Computed values

formula, symmetry, system, theory, calculated electronic band gap [eV], observed
monoclinic CrO6Y2, C2/c, -, GW (G0W0 from r2SCAN), 3.75, -
cubic As3BiGa4, P-43m, -, HSE06, 0.32, -
Bi2NpO6, Pnnm, -, r2SCAN+U, 2.06, -
monoclinic AgNa3Pu2Se6, C2/m, -, HSE06, 0.83, -
hexagonal AuCaSi, P-6m2, at the lattice parameters of SrAuSi, GGA-PBEsol, 0.00, -
tetragonal CuGa2O4, I4_1/amd, -, r2SCAN+U, 1.53, "CuGa2O4 (amorphous): optical gap = 3.59 eV (film, as-deposited by RF sputtering, not crystallized, Tauc plot)"
trigonal Bi6S5Se2Te4Zn2, P3m1, -, HSE06, 0.26, -
NbCu2, I4/mmm, "(101) surface, 10.5 Å film", BEEF-vdW, 0.00, -
monoclinic LaMoO4, P2_1/c, non-spin-polarized, HSE06, 1.60, -
hexagonal In3IrMg3Pt2, P-62m, -, r²SCAN, 0.00, -
monoclinic CoPSe, P2_1/c, -, HSE06, 0.95, -
C18H10Cl2O2S2, P-1, at 1 GPa, LDA, 1.20, "C18H10Cl2O2S2 (P-1) at ambient pressure: optical gap = 2.08 eV (295 K, optical spectroscopy)"
monoclinic CaO4TlV, P2_1/m, -, HSE06, 4.82, -
tetragonal AlCrV, I4mm, -, r²SCAN, 0.29, -
ludwigite-type AlBNi2O5, -, -, HSE06, 4.81, -
orthorhombic Fe3Ga2Mn3, Pmmm, -, GGA-PBEsol, 0.00, -